We ran PBEsol on Nb₂AlC MAX phase (P6₃/mmc, hexagonal) and found that its volume is 14.3 Å3/atom.
We ran PBEsol on zinc-blende GaSb (F-43m) (at 4 GPa) and found that its elastic stiffness coefficient c44 is 43.24 GPa, its Poisson's ratio from the Hill-averaged bulk and shear moduli is 0.297, its speed of sound (longitudinal, polycrystalline) is 4.401 km/s, its transverse elastic wave velocity in the polycrystal is 2.364 km/s and its Debye temperature from elastic constants is 262.8 K. As measured, GaSb (F-43m) at ambient pressure has a C44 of 44.8 GPa (302 K, ultrasonic pulse-echo), a longitudinal speed of sound of 4.3 km/s, a transverse speed of sound of 2.52 km/s and a Debye temperature of 265 K. As measured, GaSb (sphalerite, F-43m) at ambient pressure has a Poisson's ratio of 0.3.
When strontium hexafluorosilicate (I4/m, tetragonal) is calculated with r²SCAN0, the volume is 16.4 Å3/atom.
We ran r²SCAN+rVV10 on h-BN-type magnesium oxide and found that its ρ_calc is 3.07 g cm⁻³. As measured, MgO (periclase, Fm-3m) has a density of 3.6 g/cm³ (298 K).
When Mn₂NiGa (Pmma, orthorhombic) is calculated with r²SCAN+rVV10, the formation energy per atom is -0.20 eV atom⁻¹.
We ran r2SCAN on Pb4CuO5 (P422) and found that its calculated energy band gap is 0.70 eV.
We ran PBEsol on blue gold (AuIn₂) and found that its elastic stiffness coefficient c44 is 25.33 GPa, its Poisson's ratio from the Hill-averaged bulk and shear moduli is 0.358, its speed of sound (longitudinal, polycrystalline) is 3.154 km/s, its transverse elastic wave velocity in the polycrystal is 1.484 km/s and its Debye temperature from elastic constants is 174.5 K. In experiments on it, the Debye temperature is 187 K (CaF2 type, calorimetric, from 1.4-4.2 K heat capacity, low-temperature calorimetry).
We ran LDA on Ti₂HfC₃ (I4/mmm, tetragonal) (at the lattice parameters of Ti₂VC₃) and found that its N(E) within ~0.2 eV of EF is 0.121 states/eV per atom.
We ran r²SCAN+U on Fe₂Mo₂O₉ (Immm, orthorhombic) and found that its ρ_calc is 2.52 g cm⁻³.
When RbIrPbH6 (F-43m) is calculated with G0W0 with spin-orbit coupling, the calculated energy band gap is 3.01 eV.
When vanadium (Im-3m, cubic) ((001)-plane biaxial strain: -0.5%) is calculated with PBE, the volume is 13.4 Å3/atom. As measured, unstrained V (Im-3m) has a volume of 13.86 Å³/atom (diffraction).
We ran LDA on hcp hafnium and found that its ρ × λ parallel to the c axis is 11.28 10⁻¹⁶ Ω m².
When Ce-doped {Lu₁₂}[Ga₈](Al₁₂)O₄₈ is calculated with ΔSCF with PBEsol, the Eem is 2.581 eV.
We ran r2SCAN on BaUO₂Br₆ (P1, triclinic) and found that its formation energy per atom is -1.95 eV atom⁻¹.
When ZrVO₃(PO₄) (R3m, rhombohedral) is calculated with r²SCAN+U, the formation energy per atom is -2.88 eV atom⁻¹.
We ran PBEsol on KNaSn₂O₃ (P1, triclinic) and found that its formation energy per atom is -1.43 eV atom⁻¹.